We ran r2SCANh on Zn8Ga15BO32 [R-3m, No. 166] and found that its computed energy band gap is 4.18 eV.
We ran r2SCAN on Ag4AlSn [P4/mmm] and found that its ε2^inter(0.5 eV) is 101, its ε2^inter(0.75 eV) is 58, its ε2^inter(1 eV) is 46, its ε2^inter(1.25 eV) is 46, its ε2^inter(1.5 eV) is 37 and its ε2^inter(2 eV) is 22.
When the (112) facet of barium platinum silicide BaPtSi3 [I4mm, No. 107] is calculated with r2SCAN, the γ_surf is 0.85 J m⁻².
We ran r2SCAN+rVV10 on non-crystalline Ge33S47Se20 (remark: a learned potential made the glass) and found that its density is 3.101 g cm⁻³, its Young's modulus of elasticity is 12.581 GPa, its mean coordination number is 2.650, its average bond length d_avg is 2.277 Å and its ΔEf is -0.249 eV per atom.
We ran r2SCAN on the yttrium palladium selenide Y6PdSe5 [C2/m, No. 12] and found that its Drude plasma frequency is 1.84 eV, its Fermi-surface rms average of vF is 3.32 ×10⁵ m/s, its ρ0λ product is 51.3 ×10⁻¹⁶ Ω m², its minimum plasma frequency is 1.64 eV, its highest plasma frequency ωp in any direction is 1.98 eV and its figure of merit ρλ along the optimal transport axis is 44.8 ×10⁻¹⁶ Ω m².
We ran r2SCAN+U on MgMn4O4F6 [P1, No. 1] and found that its elastic constant C44 is 43.9 GPa, its elastic constant C55 is 63.3 GPa, its elastic constant C66 is 26.3 GPa, its elastic constant C14 is 3.1 GPa, its elastic constant C15 is -6.0 GPa and its elastic constant C16 is -11.5 GPa.
We ran r2SCAN on the yttrium cobalt telluride Y12Co5Te [Immm, No. 71] and found that its number of electrons outside the atoms per formula unit is 1.17.
We ran r2SCAN+U on ErNiNpO6 [P-31c] (remark: 4f levels left out) and found that its hull distance is 40 meV atom⁻¹, its density is 8.02 g cm⁻³ and its total magnetization excluding 4f moments is 0.00 μB per formula unit.
When Y3Fe2B2N3 [I4/mmm, No. 139] is calculated with HSE06, the average DOS within approximately ±0.2 eV of the Fermi level is 0.174 states/eV per atom, the spin polarisation in the vicinity of the Fermi level is 5.85 % and the max. atomic spin moment ms is 2.256 μB.
When rhombohedral Zr3O (0001) on top of hexagonal WS2 (0001) is calculated with r2SCAN+rVV10, the shortest nearest-neighbor distance across the interface is 2.56 Å and the interfacial dipole shift is -0.15 eV.
When the Mg-Pd-Zn-In compound MgPdZnIn [Pmmm, No. 47] is calculated with r2SCAN, the lightness in the CIE L*a*b* color space is 87, the CIE a* is 3, the color parameter b* is 3 and the chroma (C*ab) is 5.
We ran r2SCAN+rVV10 on the cesium bismuth chloride Cs3BiCl6 [C2/c, No. 15] and found that its volume per atom is 35.1 Å3/atom. In the lab, it shows a volume of 36.04 Å³/atom (diffraction).
When Cs2NiP2S6 [P2_1/c, No. 14] is calculated with r2SCAN+rVV10, the single-axis rms displacement u_rms (Cs, 298 K) is 0.158 Å, the single-axis rms displacement u_rms (Ni, 298 K) is 0.126 Å, the single-axis rms displacement u_rms (P, 298 K) is 0.111 Å and the single-axis rms displacement u_rms (S, 298 K) is 0.133 Å.
When Na4AgTeO6 [C2/c] is calculated with r2SCAN, the hull distance is 0.0 meV atom⁻¹, the E_coh per atom is 3.67 eV per atom, the density is 4.74 g cm⁻³ and the formation energy with SOC is -1.454 eV per atom.
We ran r2SCAN on the thorium ruthenium silicide ThRu2Si2 [I4/mmm, No. 139] and found that its single-axis rms displacement u_rms (Th, 298 K) is 0.071 Å, its single-axis rms displacement u_rms (Ru, 298 K) is 0.058 Å and its single-axis rms displacement u_rms (Si, 298 K) is 0.066 Å.
We ran r2SCAN on MnRhP2 [Pmc21] and found that its E_f is -0.63 eV per atom.
When alpha-V2O5 [Pmmn, No. 59] (+4.5% uniaxial strain along [010], other dimensions held) is calculated with HSE06 (remark: doubtful: it relaxed to a cell whose proportions differ from the given one's by over 8%), the wavenumber of the lowest-lying optical phonon at the Brillouin zone centre (negative if imaginary) is 63.95 cm⁻¹.
We ran r2SCAN on the Y-Nb-Fe compound Y3NbFe8 [R3m, No. 160] and found that its elastic constant C11 is 203 GPa, its elastic constant C12 is 70.7 GPa, its elastic constant C13 is 64.9 GPa, its elastic constant C33 is 211 GPa, its elastic constant C44 is 60.2 GPa and its elastic constant C14 is -6.1 GPa.
We ran r2SCAN on Pb4SnSTe4 [I4/mmm, No. 139] and found that its hole effective mass mh* harmonically averaged over directions is 0.116 m_0.
We ran r2SCAN on SrCaPd4 [F-43m] and found that its shear modulus G is 35.9 GPa, its Young's modulus of elasticity is 96.0 GPa, its Poisson ratio is 0.34, its density is 7.85 g cm⁻³, its bulk modulus of elasticity is 97.1 GPa and its elastic anisotropy index Aᵁ is 0.33.
When the manganese cadmium selenide MnCdSe2 [R-3m, No. 166] is calculated with WC, the net spin moment is 0.63 Bohr magnetons per atom.
When VOF [Ama2] is calculated with r2SCAN+U, the Bader partial charge averaged over V sites is 2.00 e, the Bader partial charge averaged over O sites is -1.22 e and the Bader partial charge averaged over F sites is -0.78 e.
When the Sc-Mg-Zn-Al compound ScMgZnAl [Pmmm, No. 47] is calculated with r2SCAN, the electric field gradient Vzz at Al is 1.63 ×10²¹ V/m², the EFG asymmetry parameter η at the Al site is 0.73, the Al quadrupolar coupling magnitude is 5.79 MHz and the highest-frequency Al NQR line is 1.60 MHz.
When W (110) [Im-3m] on top of orthorhombic Cu3Sn (001) is calculated with r2SCAN+rVV10, the work of separation per unit area is 3.37 J m⁻², the shortest nearest-neighbor distance across the interface is 2.60 Å and the contact potential is 0.317 eV.
When n-type conduction in magnesium palladium fluoride MgPdF6 [P-31c, No. 163] is calculated with r2SCAN + SOC, the 900 K Seebeck coefficient when doped to 1e+18 carriers per cubic centimeter is -873 uV/K, the 900 K Seebeck coefficient when doped to 1e+19 carriers per cubic centimeter is -674 uV/K, the 900 K Seebeck coefficient when doped to 1e+20 carriers per cubic centimeter is -476 uV/K and the 900 K Seebeck coefficient when doped to 1e+21 carriers per cubic centimeter is -278 uV/K.
We ran r2SCAN on ε-FeSi [P2_13, No. 198] (-1.5% biaxial strain in the (110) plane) and found that its computed energy band gap is 0.28 eV. As measured, unstrained FeSi (P213) has a band gap of 0.06 eV (electrical transport).
We ran r2SCAN on the scandium aluminum nitride ScAlN2 [Pmc2_1, No. 26] (at 300 K) and found that its cubic-to-harmonic force ratio in percent at classical thermal displacements is 14, its four-phonon scattering as a percentage of all scattering of heat-carrying phonons is 3 and its wave-like tunneling share of κL in percent is 0.00.
When MgV2S4 [Pnnm] is calculated with r2SCAN, the E_f is -1.25 eV per atom.
We ran r2SCAN on the Co-Cr-Ga compound Co2CrGa [P4/mmm, No. 123] and found that its density of states at the Fermi energy is 0.65 per eV per atom.
When Cl on Te's site next to N on Te's site in ZnTe [F-43m] is calculated with r2SCAN (remark: the host may rearrange around Cl_Te–N_Te(-2)), the trap level Et − Ev (0/2-) is 1.70 eV.
We ran r2SCAN on the Ir-Ag-Sn compound Ir2AgSn [Fm-3m, No. 225] and found that its density is 15.73 g cm⁻³, its formation energy with respect to competing phases is 287 meV atom⁻¹, its E_coh per atom is 4.93 eV per atom and its DOS at EF is 0.33 per eV per atom.
We ran HSE06 + SOC on the barium silicide Ba2Si [Pnma, No. 62] and found that its intrinsic conductivity normalised by the relaxation time τ at 300 K is 0.0021 ×10¹⁸ per Ω m s, its intrinsic conductivity normalised by the relaxation time τ at 600 K is 0.13 ×10¹⁸ per Ω m s and its intrinsic conductivity normalised by the relaxation time τ at 900 K is 0.66 ×10¹⁸ per Ω m s.